First-principles data

* Ni2ScSbO6 [R3]: r²SCAN+rVV10 magnetization M 0.00 μ_B/atom
* Si3Sn [P-4m2]: DFT-LDA frequency of the lowest Γ-point optical mode (negative values denote imaginary frequencies) 89.91 1/cm
* YZn6Ga2 [P4/mmm]: r²SCAN+rVV10 computed VBM–CBM gap 0.00 eV
* Na4HI3 [Pm-3m]: GGA-PBEsol density ρ 3.239 g/cm³, average nearest-neighbor distance 3.120 Å, a-axis lattice constant 6.239 Å, average distance between I and its 6 nearest neighbours 3.120 Å, average distance between H and its 6 nearest neighbours 3.120 Å
* ZnO [F-43m], +1.2% uniaxial strain along [110]: r²SCAN mean atomic volume 11.8 Å³ per atom [observed: unstrained ZnO (P63mc): volume = 11.90 Å³/atom (293 K, diffraction)]
* YAP (YAlO3), temperature: 300, grain: 20: Boltzmann equation in r²SCAN orientation-averaged phonon thermal conductivity at 300 K from r²SCAN Boltzmann transport calculations 11.37 W m⁻¹ K⁻¹, lattice thermal conductivity along the least conductive direction at 300 K (BTE, r2SCAN) 9.97 W m⁻¹ K⁻¹, κph anisotropy ratio (max/min, 300 K, r2SCAN-BTE) 1.24, r2SCAN BTE mode-averaged phonon linewidth normalized by frequency at 300 K 1.5 %, relative coherence contribution to the lattice thermal conductivity at 300 K (BTE, r2SCAN) 5 %, lattice thermal conductivity κL at 300 K with 20 nm grains (r2SCAN) 4.1 W m⁻¹ K⁻¹ [observed: thermal conductivity = 11 W/(m K) (orthorhombic)]
* Mg3CdS4 [P-43m]: derived from HSE06 and from r²SCAN's bands fitted to HSE06's (with spin-orbit coupling) computed band gap with SOC 3.74 eV
* NiMnSc2O6 [R3]: r²SCAN+U computed direct band gap 2.78 eV
* ZrSi2-type LuGe2: r²SCAN density ρ 8.88 g/cm³, energy above the convex hull of competing phases 8 meV/atom, cohesive energy (E_coh) 4.62 eV per atom, density of states at the Fermi level 0.38 per eV per atom
* CaVO3 [Imma]: r²SCAN maximum local magnetic moment 0.81 μ_B, saturation magnetisation μ_0M_s 0.22 T, absolute value of the spin polarization at EF 100 %, energy change from FM to the most stable non-FM ordering 15 meV per magnetic atom
* PtRuO4 [Cmmm]: r²SCAN density ρ 9.30 g/cm³, cohesive energy (E_coh) 4.81 eV per atom, density of states at the Fermi level 0.056 per eV per atom
* BaCu2Te2 [Pnma]: HSE computed VBM–CBM gap 1.28 eV
* La5NS4 [R-3m]: phonons alone in r²SCAN, at 300 K electron MFP at 300 K from r²SCAN 6.5 nm
* chalcopyrite Ga2PAs: GGA-PBEsol density ρ 4.779 g/cm³, average nearest-neighbor distance 2.381 Å, a-axis lattice constant 5.547 Å, unit-cell edge length c 11.08 Å, avg. NN distance at the Ga site (4 neighbors) 2.402 Å
* NaErTe2 [R-3m]: HSE (remark: 4f levels left out) computed VBM–CBM gap 1.80 eV
* NpNiB4 [Pbam]: r²SCAN (remark: the magnetic order is undecided) maximum local magnetic moment 2.97 μ_B, saturation magnetisation μ_0M_s 0.70 T, absolute value of the spin polarization at EF 3 %
* NaLiTa2O6 [R3], neutral antisite Na on the Li sublattice (Na_Li), vs. pure elements, 40 atoms/cell: GGA-PBE energy of formation 0.34 eV
* In3Bi2 [P-3m1]: a learned potential, harmonic, on a structure that the potential relaxed and DFT didn't lowest Γ-point optical phonon frequency from a machine-learned potential (negative if imaginary) 42 1/cm, highest zone-centre mode wavenumber from an ML force field neglecting LO/TO splitting 102 1/cm, lowest phonon frequency at cell-doubling wavevectors from a machine-learning potential (negative if imaginary) 16 1/cm, largest imaginary phonon frequency from a machine-learning potential (given as negative, 0 if none) 0 1/cm, phonon ω_max (MLIP) 113 1/cm, average phonon frequency from a machine-learning interatomic potential 66 1/cm
* fcc Ag: rSCAN computed VBM–CBM gap 0.00 eV [observed: band gap = 0 eV (a metal, no gap)]
* cubic SrF2 [Fm-3m], +1.5% (110) biaxial strain, out-of-plane dimension fixed: GGA-PBEsol average nearest-neighbor distance 2.514 Å, shortest Sr–neighbor distance in the first coordination shell 2.514 Å, distance from strontium to the furthest atom in its first coordination sphere 2.531 Å
* Rb2MgSiSe4 [I-42m]: r²SCAN+rVV10 mean atomic volume 28.0 Å³ per atom
* Hf5Sn2Te4S8 [C2/m]: HSE computed direct band gap 1.05 eV
* CaLuTe2 [R-3m]: r²SCAN ρ(300 K) for 8 nm × 8 nm wire from r2SCAN 49.7 μΩ cm
* NaAlSi [P4/nmm], biaxially strained by -1% in the (001) plane: GGA-PBEsol E_strained − E_unstrained 1.501 meV/atom, average in-plane normal stress (+ tensile, − compressive) -1.155 GPa